DFT results

crystal, symmetry, case, theory, remark, result, lab value
YSc3O6, P21/m, -, r2SCAN, -, heat capacity per unit mass at constant volume and 298 K 0.601 kJ/(kg K), -
P3121 Te(10-10) on I4/mmm Sr4P2O(101), -, -, r2SCAN+rVV10 with HSE06 band edges, -, VBO (Te relative to Sr4P2O) 0.49 eV; CBO (Te relative to Sr4P2O) -1.00 eV, -
Ba6Hf5S16, I4/mmm, -, HSE06, -, theoretical direct gap Eg^dir 1.75 eV; theoretical Eg^SOC 1.32 eV; theoretical smallest direct gap including spin–orbit coupling (SOC) 1.64 eV, -
Bi2OS2, P4/nmm, oxygen self-interstitial, r2SCAN+rVV10 with HSE06 band edges, -, "zero-phonon line for electron capture in charge state +4 0.68 eV; relaxation energy for electron capture in charge state +4 0.65 eV; average phonon energy for electron capture in charge state +4 28 meV; HR factor S, lower limit (e⁻ capture, charge state +4) 22.9; classical barrier height Eb for radiationless electron capture at defect charge +4 0.00 eV", -
Sr2GaTaO6 (strontium gallium tantalate), I4/m, -, HSE06, -, conduction-band DOS effective mass from HSE06 1.60 m_e; HSE06 conduction-band complexity factor 1; HSE06 electron effective mass along the lightest direction 1.12 m_e; HSE06 conduction-band effective mass in the heavy-mass direction 2.02 m_e; smallest HSE06-calculated vertical energy difference between the electron band and the next band near the CB edge 0.04 eV; assured electron complexity factor (HSE06) 1, -
Ta3Mo2, I4/mmm, -, r2SCAN, -, electron occupation of the 5d subshell per tantalum atom 3.9; mean energy of the filled tantalum 5d states measured from the Fermi level -1.93 eV; electron occupation of the 4d subshell per molybdenum atom 5.4; mean energy of the filled molybdenum 4d states measured from the Fermi level -1.92 eV, -
Mg2IBr3, P-3m1, -, r2SCAN+rVV10, -, VB1–VB2 splitting 0.00 eV, -
GaCl (gallium(I) chloride), C2/m, "neutral chlorine-on-gallium antisite defect, 32 atoms per supercell", B3LYP, -, maximum spin magnetic moment on a single atom 0.136 μB, -
C22H24N2O6, P-1, -, r2SCAN+rVV10, -, bulk elastic modulus 16 GPa, -
Li2SnTeO6, P-31c, -, HSE06, -, theoretical direct gap Eg^dir 4.70 eV; theoretical Eg^SOC 4.57 eV, Li2SnTeO6 (Pnn2): band gap = 4.0 eV
PbMgTeO6, P-31c, -, r2SCAN shifted to the HSE06 gap, -, refractive index for 589 nm light polarised normal to the c axis 2.29; refractive index n in the crystallographic c direction at λ = 589 nm 2.31, -
Sc3ZrPt2, Pmc21, -, r2SCAN, -, Vzz at the Zr nucleus -3.38 ×10²¹ V/m²; EFG asymmetry parameter η at the Zr site 0.66; size of the Zr NMR quadrupolar coupling CQ 14.4 MHz; highest Zr NQR frequency 4.03 MHz, -
CaBi, P63/mmc, -, r2SCAN, -, phonon cutoff energy 22 meV, -
FeNi8, C2/m, -, r2SCAN, -, largest atom-resolved magnetic moment 3.10 μB; spontaneous magnetization 1.05 T; magnitude of the spin polarization at the Fermi level 65 %; ferromagnetic stabilization energy relative to the lowest competing magnetic order 40 meV per magnetic atom, -
Ga4Al3NAs6, R3m, -, PET-MAD-S 1.6 (machine-learned potential), -, lowest optical-branch frequency at the BZ center (negative for an imaginary mode) 32.11 1/cm, -
Ga2AlAsSb2, I-4m2, "under uniaxial strain of -3% in the [110] direction, other dimensions fixed", PBEsol, -, lowest optical-branch frequency at the BZ center (negative for an imaginary mode) 55.02 1/cm, -
Fe3NiAs8, P2/m, -, r2SCAN, -, spontaneous magnetization 0.003 T; Fermi-level spin polarization 49 %, -
monoclinic HfO2, P21/c, Lu on Hf's site next to Y on Hf's site, r2SCAN, the host may rearrange around Lu_Hf–Y_Hf(+1), ε(+1/0) − Ev -0.01 eV, -
ZnSe (zinc monoselenide), R3m, temperature: 300 K, r2SCAN, -, 100 × F_cubic/F_harmonic at classical thermal displacements 22; Γ_4ph as a percentage of Γ_total for heat-carrying phonons 16; coherence contribution to lattice thermal conductivity in percent 1, -
Na2TeI6, P-31c, -, r2SCAN+rVV10, -, atomic volume 38.4 Å^3/atom, -
CaB6 (calcium boride), Pm-3m, -, r2SCAN, -, average Bader volume of Ca 13.1 Å3; average Bader volume of B 9.6 Å3, -
SrNiSn2, Cmcm, -, r2SCAN, -, intensity reflection coefficient at 450 nm 42 %; intensity reflection coefficient at 550 nm 41 %; intensity reflection coefficient at 633 nm 44 %; intensity reflection coefficient at 650 nm 44 %, -
K3YBi2Se6, C2/m, -, HSE06, -, theoretical bandgap energy 2.48 eV, -
CrAsTe, P213, -, r2SCAN, -, average on-site harmonic force constant for chromium 149 N/m; average on-site harmonic force constant for arsenic 133 N/m; average on-site harmonic force constant for tellurium 137 N/m, -
Fe4(PO4)3, Cc, -, r2SCAN+U, -, band gap pressure coefficient -8.4 meV/GPa; theoretical hydrostatic deformation potential of the gap (dE_g/dlnV) 1.02 eV; theoretical derivative of the smallest direct gap with respect to ln V 1.01 eV; logarithmic volume derivative of the magnetic moment 0.02; B 121 GPa, -
AgCd2GaS4, Pmn21, "neutral Ag vacancy, Ag-rich", r2SCAN, -, formation energy before geometry optimization 1.58 eV, -
Hf(0001)/anti-CdI2-type Ta2C(0001), -, -, r2SCAN+rVV10, -, ideal work of separation 4.60 J/m^2; adhesion energy Wad (capped at twice the metal's surface energy) 4.33 J/m^2; Young–Dupré contact angle 0 °; interfacial separation 2.55 Å, -
LaGdO2, R-3m, -, r2SCAN, -, size of the Gd NMR quadrupolar coupling CQ 271 MHz; highest Gd NQR frequency 136 MHz; Vzz at the O nucleus -0.25 ×10²¹ V/m²; EFG asymmetry parameter η at the O site 0.03; size of the O NMR quadrupolar coupling CQ 0.152 MHz; highest O NQR frequency 0.045 MHz, -
KGdBeF6, P21/m, -, r2SCAN, -, magnetic moment on the gadolinium atom 6.87 μB, -
Ca2IBr3, P-3m1, -, r2SCAN+rVV10, -, size of the Br NMR quadrupolar coupling CQ 23.0 MHz; highest Br NQR frequency 11.9 MHz, -
C20H20CuF6N4P, I-4, -, r2SCAN+SOC, -, r2SCAN band gap with spin-orbit coupling 2.06 eV, -
VW4Si10(001), Fmmm, thickness t = 11.3 Å, HISS, -, theoretical bandgap energy 0.00 eV, -